First-principles data

crystal	space group	case	functional	computed band gap [eV]	experimental value
BaAl2O4	Ama2	-	HSE06	5.6	BaAl2O4 (P63): optical gap = 6.5 eV (roughly, at 10 K, by ultraviolet excitation spectroscopy, on a powder)
pyrochlore Bi2Sn2O7	Fd-3m, No. 227	biaxially strained by -1% in the (110) plane	HSE06	3.8	unstrained Bi2Sn2O7 (phase not stated): optical gap = 2.79 eV (powder, direct-transition Tauc plot, UV-vis diffuse reflectance)
Cu2CdSiS2Se2	C2, No. 5	-	HSE06	1.9	-
InAlS2	C2/m, No. 12	-	HSE06	1.0	-
Ti6O	P-31m, No. 162	+2% equibiaxial strain in (11-20), other strain components zero	HSE06	0.0	-
La7Pd3	P63mc, No. 186	-	r2SCAN	0.0	band gap = 0 eV (a metal, no gap)
Mo2Te3Se	P3m1, No. 156	-	HSE06	1.0	-
PbAgBi	P63mc, No. 186	-	HISS	0.0	-
ZrPt2	I4/mmm, No. 139	-	HSE06	0.0	-
Cs2CuCl2F4	I4/mmm, No. 139	-	HSE06	2.7	-
PtAg3	Pm-3m	at 8 GPa	M11-L	0.0	-
MgCd4ZnS6	P3m1, No. 156	-	N12-SX	2.6	-